Simulation summary

Task: estimate the DFT-PBEsol result for CaF2-type PtGa2 (at 6 GPa).
Answer: lattice constant a 5.842 Å, density 11.14 g/cm³, mean distance to the nearest neighbour 2.530 Å, shortest distance from Ga to its first shell of neighbours 2.530 Å, longest distance from Ga to its first shell of neighbours 2.530 Å and change in volume -4.006 %
Experimentally, PtGa2 (fluorite, Fm-3m) at ambient pressure has a = 5.92 Å (298 K).

Task: estimate the DFT-PBEsol result for InAlP2 (space group P3m1) (+0.8% biaxial strain in the (0001) plane).
Answer: lattice constant a 4.031 Å, lattice constant c 6.559 Å, density 3.665 g/cm³, mean distance to the nearest neighbour 2.419 Å, shortest distance from In to its first shell of neighbours 2.509 Å and longest distance from In to its first shell of neighbours 2.552 Å

Task: estimate the DFT-PBEsol result for ordered Ga0.5Al0.5N (space group #123) (at 20 GPa).
Answer: lattice constant a 2.860 Å, lattice constant c 4.048 Å, density 6.253 g/cm³, mean distance to the nearest neighbour 2.023 Å, shortest distance from Al to its first shell of neighbours 2.023 Å and longest distance from Al to its first shell of neighbours 2.024 Å

Task: estimate the DFT-PBEsol result for cubic dilithium sulfide.
Answer: lattice constant a 5.654 Å, density 1.688 g/cm³, mean distance to the nearest neighbour 2.448 Å and mean distance from Li to its 4 nearest neighbours 2.448 Å
Measurements on Li2S (Fm-3m) find a = 5.708 Å (antifluorite) and a density of 1.64 g/cm³ (cubic, 298 K).

Q: What does DFT-PBE give for Fe2RhCo (space group #63) (under biaxial strain of -1.5% in the (001) plane)?
A: The lattice constant a is 5.775 Å, the lattice constant b is 8.186 Å, the lattice constant c is 4.177 Å, the density is 9.200 g/cm³, the mean distance to the nearest neighbour is 2.482 Å and the shortest distance from Rh to its first shell of neighbours is 2.490 Å.

Q: What does DFT-PBEsol give for wurtzite CdS (space group P63mc) (at 6 GPa)?
A: The lattice constant a is 4.017 Å, the lattice constant c is 6.551 Å, the density is 5.241 g/cm³, the mean distance to the nearest neighbour is 2.458 Å, the shortest distance from S to its first shell of neighbours is 2.458 Å and the longest distance from S to its first shell of neighbours is 2.461 Å.
When CdS (greenockite, hexagonal, P63mc) at ambient pressure is measured, the density is 4.82 g/cm³. When CdS (hexagonal, P63mc) at ambient pressure is measured, a = 4.137, c = 6.716 Å.

Task: estimate the DFT-PBEsol result for rhombohedral tetraaluminium tricarbide (at 2 GPa).
Answer: lattice constant a 3.326 Å, lattice constant c 24.88 Å, density 3.009 g/cm³, mean distance to the nearest neighbour 1.958 Å, shortest distance from C to its first shell of neighbours 1.913 Å and longest distance from C to its first shell of neighbours 2.161 Å
In the lab, Al4C3 (D71, R-3m) at ambient pressure shows a density of 2.95 g/cm³. In the lab, Al4C3 (R-3m) at ambient pressure shows a = 3.338, c = 24.989 Å (X-ray diffraction).

Q: What does PBE+D3(BJ) give for cubic TiS2 (space group Fd-3m)?
A: The lattice constant a is 9.605 Å, the density is 3.358 g/cm³, the mean distance to the nearest neighbour is 2.412 Å and the shortest distance from Ti to another atom is 2.412 Å.
Experiment gives TiS2 (hexagonal, P-3m1) a density of 3.22 g/cm³.

Task: estimate the DFT-PBEsol result for Pd3Cu (space group #139).
Answer: lattice constant a 3.795 Å, lattice constant c 7.721 Å, density 11.43 g/cm³, mean distance to the nearest neighbour 2.683 Å and shortest distance between two atoms 2.683 Å

Task: estimate the DFT-PBEsol result for cadmium(II) telluride.
Answer: lattice constant a 6.493 Å, density 5.824 g/cm³, mean distance to the nearest neighbour 2.812 Å and shortest distance from Cd to another atom 2.812 Å
Measurements on CdTe (F-43m) find a = 6.477 Å (sphalerite, 298 K) and a density of 5.85 g/cm³ (polycrystal, hot-pressed).

Task: estimate the DFT-PBEsol result for β-sodium azide (at 3 GPa).
Answer: lattice constant a 3.461 Å, lattice constant c 15.23 Å, density 2.050 g/cm³, mean distance to the nearest neighbour 1.489 Å, shortest distance from N to its first shell of neighbours 1.180 Å and longest distance from N to its first shell of neighbours 1.180 Å
In experiments on NaN3 (hexagonal, R-3m) at ambient pressure, the density is 1.846 g/cm³ (293 K). In experiments on NaN3 (β, R-3m) at ambient pressure, a = 3.646, c = 15.223 Å (single crystal, X-ray diffraction).

Q: What does DFT-PBEsol give for anatase titanium(IV) oxide (space group #141) (under biaxial strain of +3% in the (110) plane)?
A: The lattice constant a is 3.770 Å, the lattice constant c is 9.851 Å, the density is 3.796 g/cm³, the mean distance to the nearest neighbour is 1.939 Å, the shortest distance from O to its first shell of neighbours is 1.939 Å and the longest distance from O to its first shell of neighbours is 2.008 Å.
Experimentally, unstrained TiO2 (anatase, I41/amd) has a = 3.785, c = 9.514 Å and a density of 3877 kg/m³ (calculated from lattice parameters).

Task: estimate the DFT-PBEsol result for otavite (CdCO3) (space group R-3c).
Answer: lattice constant a 4.951 Å, lattice constant c 16.22 Å, density 4.988 g/cm³, mean distance to the nearest neighbour 1.493 Å and mean distance from Cd to its 6 nearest neighbours 2.296 Å
Experiment gives it a = 4.92, c = 16.298 Å (calcite type (otavite), 299 K, X-ray diffraction) and a density of 4.96 g/cm³ (otavite, calcite type, specific gravity).

Task: estimate the DFT-PBEsol result for W substituting for Hf in HfMoN2 (space group P3m1) (1 in 9).
Answer: lattice constant a 2.964 Å, lattice constant c 5.502 Å, mean distance from the doped site to its 6 nearest neighbours 2.171 Å and change in volume per atom -0.693 %

Task: estimate the DFT-PBEsol result for nitrogen incorporated on the oxygen sublattice (NO) (next to 2 Ru and 1 W) in WRuO4 (space group #113) (on 1 of 16 sublattice sites).
Answer: lattice constant a 4.754 Å, lattice constant c 5.683 Å, mean distance from the doped site to its 3 nearest neighbours 1.901 Å and change in volume per atom 0.049 %

Q: What does DFT-PBEsol give for CsCl-type ruthenium monosilicide (space group #221)?
A: The lattice constant a is 2.910 Å, the density is 8.707 g/cm³ and the mean distance to the nearest neighbour is 2.520 Å.
Experimentally, it has a = 2.9 Å (α, CsCl type) and a density of 8.5 g/cm³ (β, B2).